Heat capacity at 300 K: calculated and measured

tephroite (Mn2SiO4)
- calculated, r2SCAN+U, quasi-harmonic to first order, at constant pressure, with the electrons' part, if any: 128.8 J/(K mol Mn2SiO4)
- measured: 134 J/(mol K) (heat capacity, 300 K)
- measured: 129.9 J/(mol K) (heat capacity, tephroite, 298.15 K)
- measured: 31.04 cal/(mol K) (heat capacity, 298 K)

calcium ferrite (CaFe2O4)
- calculated, hybrid HSE06, quasi-harmonic to first order, at constant pressure, with the electrons' part, if any: 141.4 J/(K mol CaFe2O4)
- measured: 153.6 J/(mol K) (heat capacity, 298 K)
- measured: 153.7 J/(mol K) (heat capacity, 298.15 K, evaluated compilation)

6H-SiC
- calculated, PET-OMAD-S (machine-learned potential): 27.42 J/(K mol SiC)
- calculated, PBEsol: 27.32 J/(K mol SiC)
- measured: 26.8 J/(mol K) (heat capacity, 6H, 300 K)
- measured: 27 J/(mol K) (heat capacity, 6H, 300 K)
- measured: 27.6 J/(mol K) (heat capacity, α (6H), single crystal)
- measured: 26.7 J/(mol K) (heat capacity, 6-layer polytype, 298.15 K, evaluated compilation)

zinc-blende ZnSe
- calculated, PBEsol: 47.54 J/(K mol ZnSe)
- calculated, PBE: 47.88 J/(K mol ZnSe)
- calculated, LDA: 47.32 J/(K mol ZnSe)
- measured: 49 J/(mol K) (heat capacity, polycrystal, CVD)